First-principles data

RhPt<sub>2</sub>Ga<sub>8</sub> [#12] by r2SCAN => modulus of rigidity 39.3 GPa, modulus of elasticity 105 GPa, lateral contraction ratio ν 0.33, mass density 9.70 g/cm³, incompressibility K 97.1 GPa, universal anisotropy factor A<sub>U</sub> 3.0
Ba<sub>3</sub>Sc<sub>2</sub>IrO<sub>9</sub> [#71] by r2SCAN => modulus of rigidity 88 GPa, modulus of elasticity 218 GPa
NaYVWO<sub>6</sub> [#4] by r²SCAN+U => modulus of rigidity 78 GPa, modulus of elasticity 198 GPa
MnCu3 [Pm-3m] by r2SCAN => modulus of rigidity 53.4 GPa, modulus of elasticity 142 GPa, lateral contraction ratio ν 0.33, mass density 8.23 g/cm³, incompressibility K 136 GPa, universal anisotropy factor A<sub>U</sub> 1.8
vanadium(IV) oxide [#2] by r²SCAN+U => modulus of rigidity 64.6 GPa, modulus of elasticity 166 GPa, lateral contraction ratio ν 0.29, mass density 4.11 g/cm³, incompressibility K 121 GPa, universal anisotropy factor A<sub>U</sub> 0.88; vs measured: VO2 (P21/c): density 4.65 g/cm³ (specific gravity); VO2 (monoclinic M1, P21/c): bulk modulus 213 GPa (300 K, high-pressure powder XRD)
Pd<sub>5</sub>Te [#12] by r2SCAN => modulus of rigidity 36.0 GPa, modulus of elasticity 99.8 GPa, lateral contraction ratio ν 0.39, mass density 11.3 g/cm³, incompressibility K 146 GPa, universal anisotropy factor A<sub>U</sub> 0.96
Pd<sub>9</sub>Pt<sub>2</sub>Zn [#123] by r2SCAN => modulus of rigidity 55.7 GPa, modulus of elasticity 152 GPa, lateral contraction ratio ν 0.37, mass density 13.2 g/cm³, incompressibility K 192 GPa, universal anisotropy factor A<sub>U</sub> 1.1
PbFCl-type dysprosium oxide chloride by r²SCAN+rVV10 => modulus of rigidity 45 GPa, modulus of elasticity 116 GPa
CsBrF4 [Immm] by r²SCAN+rVV10 => modulus of rigidity 8 GPa, modulus of elasticity 20 GPa
HfZr<sub>2</sub>IrCu<sub>2</sub>Al<sub>3</sub> [#38] by r2SCAN => modulus of rigidity 73.3 GPa, modulus of elasticity 188 GPa, lateral contraction ratio ν 0.28, mass density 8.40 g/cm³, incompressibility K 146 GPa, universal anisotropy factor A<sub>U</sub> 0.66
Ca<sub>2</sub>NiAl<sub>4</sub>Si<sub>2</sub> [#139] by r2SCAN => modulus of rigidity 54.2 GPa, modulus of elasticity 131 GPa, lateral contraction ratio ν 0.21, mass density 3.00 g/cm³, incompressibility K 75.6 GPa, universal anisotropy factor A<sub>U</sub> 0.05
Mn<sub>3</sub>Sn<sub>2</sub> [#62] by r2SCAN => modulus of rigidity 53.7 GPa, modulus of elasticity 129 GPa, lateral contraction ratio ν 0.20, mass density 7.24 g/cm³, incompressibility K 70.4 GPa, universal anisotropy factor A<sub>U</sub> 0.09
Y2Au [Pnma] by r2SCAN => modulus of rigidity 24.4 GPa, modulus of elasticity 65.4 GPa, lateral contraction ratio ν 0.34, mass density 7.85 g/cm³, incompressibility K 66.1 GPa, universal anisotropy factor A<sub>U</sub> 0.99
BaZnBiAs [#139] by r2SCAN => modulus of rigidity 27 GPa, modulus of elasticity 67 GPa
BaCa<sub>2</sub>Ag<sub>2</sub> [#11] by r2SCAN => modulus of rigidity 8.6 GPa, modulus of elasticity 23.2 GPa, lateral contraction ratio ν 0.35, mass density 4.24 g/cm³, incompressibility K 25.4 GPa, universal anisotropy factor A<sub>U</sub> 1.4
TiVSi<sub>4</sub> [#22] by PBEsol => modulus of rigidity 132 GPa, modulus of elasticity 314 GPa